Simulation summary

At the MACE-MPA-0 (machine-learned potential) level, a neutral Sb-on-Al antisite (next to 1 As and 3 Sb) in InAl3As2Sb2 [R3m] (32-atom cell, from the pure elements) shows a formation energy E$_f$ of 1.50 eV.
According to optB86b-vdW, Sn$_2$Te$_3$ [R$\bar{3}$m, rhombohedral] (remark: doubtful: it includes the strain energy of another functional's geometry) has an E$_{form}$ of -0.16 eV per atom.
At the r2SCAN+rVV10 level, amorphous Sn$_5$Ge$_{26}$Se$_{69}$ (at.%) (remark: a learned potential made the glass) shows a mass density ρ$_m$ of 4.328 g/cm³, a Young's modulus (Y) of 16.536 GPa, a mean coordination of 2.600, a mean bond length ⟨d⟩ of 2.409 Å and an energy of formation from the elements of -0.201 eV per atom.
According to r2SCAN, CaN [C2/m, monoclinic] has a largest on-site spin moment (sphere-integrated) of 0.25 μB.
According to r2SCAN, EuGe2-type calcium disilicide (10$\bar{1}$1) [P$\bar{3}$m1, trigonal] (outermost layer Si, subsurface Ca) has a Si surface-atom displacement along the outward normal, referenced to the slab center of -0.25 Å.
According to r2SCAN+SOC, BrCoS [Pmmn, orthorhombic] has a magnitude of the valence-band spin splitting of 0.00 meV, a linear spin-splitting coefficient for holes of 0.00 eV Å, a spin splitting of the conduction band of 0.00 meV and a k-linear conduction-band spin-splitting coefficient of 0.00 eV Å.
According to PET-OMAD-S (machine-learned potential), As$_2$B$_4$InPSb$_2$ [P1, triclinic] has a shear modulus (VRH average) of 68.65 GPa, a Young's modulus (Voigt–Reuss–Hill average) of 168.6 GPa, a highest zone-center phonon frequency of the computed cell of 651.1 cm^-1, an alloy formation enthalpy from the I$\bar{4}$ parent compounds InB$_4$PSb$_4$ and InB$_4$PAs$_4$ of 23.42 meV per atom, a Voigt-Reuss-Hill Poisson ratio ν$_{VRH}$ of 0.228 and an empirically predicted hardness H$_V$ of 10.37 GPa.
At the r2SCAN level, Cu$_2$O$_6$RhSe [C2/c, monoclinic] shows a bulk modulus B of 141 GPa.
At the r2SCAN level, K2Li2SeTe [P4mm] shows an effective mass of electrons of 0.30 mₑ.
According to r2SCAN, MgRh6Ir [Fm-3m] has a R at λ = 450 nm of 75 %, a R at λ = 550 nm of 82 %, a R at λ = 633 nm of 83 % and a R at λ = 650 nm of 83 %.
At the PBEsol+D3(BJ) level, O$_4$PbZn$_2$ [Cmmm, orthorhombic] (remark: doubtful: it includes the strain energy of another functional's geometry) shows an E$_{form}$ of -1.22 eV per atom.
At the r2SCAN level, MgPdSc$_2$ [P4/mmm, tetragonal] shows a mean atoms-in-molecules (AIM) charge on Sc of 1.31 e, a mean atoms-in-molecules (AIM) charge on Mg of 1.10 e and a mean atoms-in-molecules (AIM) charge on Pd of -2.85 e.
At the r2SCAN+U level, FeGaMgO$_4$ [Imma, orthorhombic] (600 K) shows a wavenumber below which modes carry 50% of the heat in a polycrystal with 100 nm grains of 92 cm^-1 and a wavenumber below which modes carry 90% of the heat in a polycrystal with 100 nm grains of 256 cm^-1.
At the r2SCAN+SOC level, conduction-band electrons in cobalt sulfoantimonide (CoSbS) [Pbca, orthorhombic] (remark: The undoped crystal's own electrons and holes change the coefficient by 10 μV/K or more up to 10¹⁸ per cm³ at 600 K and up to 10²⁰ at 900 K, and the second set's often at heavier doping and lower temperature too. Those values hang on the gap, and on giving electrons and holes the same relaxation time. r2SCAN usually makes a gap too narrow. HSE06 gives these bands a gap of 1.32 eV) shows a thermopower at 600 K for a doping level of 1e+18 cm⁻³ of -340 uV/K, a thermopower at 600 K for a doping level of 1e+19 cm⁻³ of -512 uV/K, a thermopower at 600 K for a doping level of 1e+20 cm⁻³ of -327 uV/K and a thermopower at 600 K for a doping level of 1e+21 cm⁻³ of -160 uV/K.
At the r2SCAN level, FeRhIr4 [Pmmm] shows a net spin moment of 0.42 μ_B/atom.
According to r2SCAN+rVV10, ordered InSe$_{0.75}$S$_{0.25}$ [P6$_3$mc, hexagonal] (600 K) has a lattice thermal conductivity κ$_L$ of an individual 100 nm crystallite along the a axis of 3.3 W m-1 K-1, an intragrain lattice thermal conductivity along b for a grain size of 100 nm of 3.3 W m-1 K-1 and a κ$_L$ along c in a single 100 nm grain of 0.27 W m-1 K-1.
According to r2SCAN, FeGaRuTa [F$\bar{4}$3m, cubic] has a ⟨ε$_∞$⟩ of 31.73.
According to PBEsol, AlTc$_2$ (110) [I4/mmm, tetragonal] has a surface energy of 2.71 J/m².
According to r2SCAN shifted to the HSE06 gap, LiN$_3$Zr$_2$ [Immm, orthorhombic] has a static refractive index n(0) of 2.85, an optical permittivity ε$_{opt}$ of 8.10, a real part of the complex refractive index at 589 nm of 3.14, a Δn (long-wavelength limit) of 0.198, a Δn(589 nm) of 0.291 and a direct absorption onset at α = 1 μm⁻¹ of 2.55 eV.
According to r2SCAN, GeP$_4$SnZn$_2$ [I$\bar{4}$, tetragonal] (remark: signs depend on the cell's orientation) has an e$_{14}$ of 0.03 C/m2, an e$_{15}$ of -0.01 C/m2, an e$_{31}$ of -0.02 C/m2 and an e$_{36}$ of 0.05 C/m2.
At the r2SCAN level, RuSeS [P213] shows a bulk modulus divided by modulus of rigidity of 1.42, a longitudinal sound velocity v$_L$ of 6.64 km s⁻¹, a shear sound velocity of 4.00 km s⁻¹, an average sound speed v$_{avg}$ of 4.43 km s⁻¹, a T$_{Debye}$ of 520 K and a glass limit of κ$_{lat}$ of 1.3 W m-1 K-1.
According to r2SCAN, As$_5$Cs$_3$O$_9$ [P31m, trigonal] has an E$_{form}$ of -1.54 eV per atom.
According to r2SCAN, CaCu4Zn2 [I4/mmm] has an electronic DOS in a window of about ±0.2 eV centered on the Fermi energy of 0.335 states/eV per atom.
At the r2SCAN level, Ni$_2$Y [P6/mmm, hexagonal] shows an atomic volume of 17.1 Å³/atom. As measured, Ni2Y (Fd-3m) has a volume of 15.04 Å³/atom (diffraction).